Computed values

| compound | symmetry | system | method | volume [Å³/atom] | observed |
|---|---|---|---|---|---|
| HgI₂Br | P1 | - | rVV10 | 37.6 | - |
| Na₂CdSnSe₄ | I4̄ | - | r2SCAN+rVV10 | 29.5 | - |
| RhS2 | Pa-3 | - | r²SCAN | 15.8 | volume = 14.40 Å³/atom (diffraction) |
| Hf₂Mn₃Ge | P6₃/mmc | - | r²SCAN | 16.1 | - |
| InGaNAs | P3m1 | - | PBEsol | 18.9 | - |
| Tl₂CeUO₆ | Fm3̄m | - | r²SCAN | 16.5 | - |
| PbSnS₂ | Amm2 | - | r2SCAN+rVV10 | 24.7 | - |
| Mo₄P₃ | Pnma | - | r²SCAN | 14.4 | volume = 14.33 Å³/atom (diffraction) |
| Ag₂HgSiSe₂S₂ | C2 | - | r2SCANh | 24.0 | - |
| In₂Ga₃As₄Bi | F222 | - | PBEsol | 26.7 | - |
| MnIn₈(PF₆)₇F₆ | P1 | - | r²SCAN | 14.9 | - |
| CaCuRhF₆ | P4₂nm | - | r²SCAN | 13.4 | - |
| MgHg5S2Te4 | P3m1 | - | PBEsol | 31.1 | - |
| Ti₂TaMo₂ | R3̄m | - | OFR2 | 16.1 | - |
| CsCl-type PtAl | - | - | PET-MAD-S 1.6 (machine-learned potential) | 14.5 | - |
| Na2I3BrF2 | I4mm | - | HISS | 29.2 | - |
| Fr₂RbAlCl₆ | Fm3̄m | - | r2SCAN+rVV10 | 31.3 | - |
| La₃Mg₂Zn₉ | Immm | - | r²SCAN | 20.3 | - |
| ZnAlPS | R3m | +1% biaxial strain in the (10-10) plane | r²SCAN | 20.2 | - |
| strontium indium sulfide | I422 | - | HSE06 | 26.4 | SrIn2S4 (Fddd): volume = 25.66 Å³/atom (diffraction) |
| Sr₂Mg₁₇ | R3̄m | - | r²SCAN | 25.8 | Sr2Mg17 (P63/mmc): volume = 26.19 Å³/atom (diffraction) |
| Sc₂MgNi₂ | Immm | - | r²SCAN | 16.9 | - |
| AlVO₂(OH)₂ | C2/m | - | r2SCAN+rVV10 | 8.5 | - |
| LuBi2O4Cl | P4/mmm | - | PBEsol | 16.0 | volume = 16.18 Å³/atom (diffraction) |